HLE17 predicts that tetragonal scandium tantalate [I4$_{1}$md] has a directionally averaged hole effective mass (harmonic mean) of 2.507 m_0.
r²SCAN gives orthorhombic MgZn$_{2}$S$_{3}$ [Cmc2$_{1}$] (remark: signs depend on the cell's orientation) an ionic contribution to the Pockels coefficient r$_{33}$ of 0.00 pm/V, an ionic contribution to the Pockels coefficient r$_{42}$ of -0.13 pm/V, an ionic contribution to the Pockels coefficient r$_{23}$ of -0.07 pm/V, an ionic contribution to the Pockels coefficient r$_{51}$ of -0.05 pm/V and an ionic contribution to the Pockels coefficient r$_{13}$ of -0.04 pm/V.
r²SCAN predicts that tetragonal Na$_{5}$Nd$_{4}$Ge$_{4}$O$_{16}$F [I$\bar{4}$] (remark: signs depend on the cell's orientation) has an e$_{14}$ component of the piezoelectric stress tensor of -0.05 C/m², an e$_{15}$ component of the piezoelectric stress tensor of -0.05 C/m², an e$_{31}$ component of the piezoelectric stress tensor of -0.08 C/m² and an e$_{36}$ component of the piezoelectric stress tensor of -0.20 C/m².
HISS predicts that tetragonal LaZnGe [P4/nmm] has a lowest zone-centre optic mode frequency (negative when imaginary) of 42.17 cm-1.
r2SCAN+rVV10 predicts that Ca6Ag2NS [P21/c] has an energy above the hull (EAH) of 92 meV per atom, a cohesive energy per atom of 3.56 eV atom⁻¹ and a mass density of 3.25 g/cm^3.
r²SCAN gives Tb2FeC4 [Ibam] a direction-averaged coefficient of linear thermal expansion (CLTE) at 300 K of 7.2 ppm/°C, an average linear CTE (300–1000 K) of 8.5 ppm/°C, a coefficient of thermal expansion at 300 K in the full quasiharmonic approximation of 7.5 ppm/°C, a mode-averaged Grüneisen parameter ⟨γ⟩ at T = 300 K of 1.37, a thermal pressure coefficient at 300 K of 3.2 MPa/K and a zero-point lattice expansion ΔV/V of 0.69 % of volume.
r2SCAN+rVV10 gives beta-MgCl2 [P-3m1] a vibrational Helmholtz energy A$_{vib}$ at 50 K of 38 meV per atom, a vibrational Helmholtz energy A$_{vib}$ at 100 K of 35 meV per atom, a vibrational Helmholtz energy A$_{vib}$ at 200 K of 20 meV per atom, a vibrational Helmholtz energy A$_{vib}$ at 298 K of -5 meV per atom, a vibrational Helmholtz energy A$_{vib}$ at 600 K of -124 meV per atom and a vibrational Helmholtz energy A$_{vib}$ at 1000 K of -340 meV per atom.
r²SCAN gives tetragonal MnFe$_{3}$ [I4/mmm] an atomic volume of 12.6 Å³ per atom.
r²SCAN gives Co2Pt [Immm] a highest magnetic moment on any atom of 2.09 Bohr magnetons, a saturation magnetisation μ_0M_s of 1.35 T, a magnitude of the spin polarisation P at the Fermi energy of 72 % and an E(lowest non-FM order) − E(FM) of 122 meV per magnetic atom.
r2SCAN+U predicts that CuCd2O3 [P21/c] has a heat of formation of -1.07 eV atom⁻¹.
r2SCAN+rVV10 gives monoclinic La$_{4}$PTe$_{2}$Se [P2/m] an elastic stiffness C44 of 55.2 GPa, an elastic stiffness C55 of 54.4 GPa, an elastic stiffness C66 of 39.1 GPa, an elastic stiffness C15 of -24.1 GPa, an elastic stiffness C25 of 24.4 GPa and an elastic stiffness C35 of -0.2 GPa.
r²SCAN predicts that tetragonal CsSbClF$_{3}$ [I$\bar{4}$2m] (remark: signs depend on the cell's orientation) has a d$_{14}$ (SHG) of -0.11 pm/V.
SCAN gives hcp zinc a longitudinal sound velocity of 4.30 km s⁻¹, a shear-wave speed of 2.47 km s⁻¹ and a T$_{D}$ of 320 K. When it is measured, the longitudinal speed of sound is 4.21 km/s (polycrystal, 295 K), the transverse speed of sound is 2440 m/s (rolled) and the Debye temperature is 308 K (calorimetric, from low-temperature specific heat).
HSE predicts that Co2PdSiO4 [Fmm2] has a heat of formation of -1.70 eV atom⁻¹.
r²SCAN predicts that trigonal CaPt$_{2}$ZnSi$_{2}$ [P$\bar{3}$m1] has a DOS(E$_{F}$) of 0.28 per eV per atom.
r²SCAN predicts that monoclinic LiGa(SeO$_{4}$)$_{2}$ [C2/m] has an absolute value of the nuclear quadrupole coupling constant of gallium of 14.2 MHz, a highest NQR transition frequency for Ga of 7.23 MHz, a V$_{zz}$ at the Se nucleus of -6.36 ×10²¹ V/m² and a quadrupole asymmetry parameter for selenium of 0.38.
MACE-MPA-0 (machine-learned potential) gives trigonal HfNb$_{3}$Si$_{2}$C$_{6}$ [P3m1] an incompressibility of 137 GPa.
HSE predicts that the carbon interstitial in non-crystalline O$_{60}$Sr$_{20}$Ti$_{20}$ (remark: this method missed its lab check; a learned potential made the glass) has a standard deviation of the site distribution of vertical levels for the +1 to +2 transition, referenced to the valence band top of 0.58 eV, a standard deviation of the site distribution of vertical levels for the 0 to +1 transition, referenced to the valence band top of 0.47 eV, a standard deviation of the site distribution of vertical levels for the -1 to 0 transition, referenced to the valence band top of 0.51 eV, a standard deviation of the site distribution of vertical levels for the -1 to -2 transition, referenced to the valence band top of 0.36 eV and a standard deviation of the site distribution of vertical levels for the -2 to -1 transition, referenced to the valence band top of 0.55 eV.
HISS gives Y2HfO3 [I4/mmm] (on the lattice of Y2HfN3) an average DOS within approximately ±0.2 eV of the Fermi level of 0.212 states/eV per atom.
BLYP+SOC predicts that tetragonal manganese disilicide (001) [I4/mmm] (11.0 Å thick layer) has a magnetic moment of 0.12 μ_B/atom.
GGA-PBEsol gives tetragonal SrAg$_{4}$Ge$_{3}$ [P4/mmm] an average DOS within approximately ±0.2 eV of the Fermi level of 0.364 states/eV per atom.
r2SCAN + SOC gives electrons in Ag3GeF7 [Cm] a Seebeck coefficient at 300 K and a carrier concentration of 1e+18 cm⁻³ of -425 μV/K, a Seebeck coefficient at 300 K and a carrier concentration of 1e+19 cm⁻³ of -232 μV/K and a Seebeck coefficient at 300 K and a carrier concentration of 1e+20 cm⁻³ of -79 μV/K.
HSE06 + SOC gives electrons in ThGa2 [I41/amd] a Seebeck coefficient at 900 K and a carrier concentration of 1e+18 cm⁻³ of 2 μV/K, a Seebeck coefficient at 900 K and a carrier concentration of 1e+19 cm⁻³ of -2 μV/K, a Seebeck coefficient at 900 K and a carrier concentration of 1e+20 cm⁻³ of -38 μV/K and a Seebeck coefficient at 900 K and a carrier concentration of 1e+21 cm⁻³ of -116 μV/K.
r²SCAN predicts that tetragonal Sc$_{2}$RuGa [P4/mmm] has a volume-normalized absorption cross section of a small nanosphere in water (400–700 nm) of 13 μm²/μm³ and a volume-normalized absorption cross section of a small nanosphere in water (700–1350 nm) of 5.4 μm²/μm³.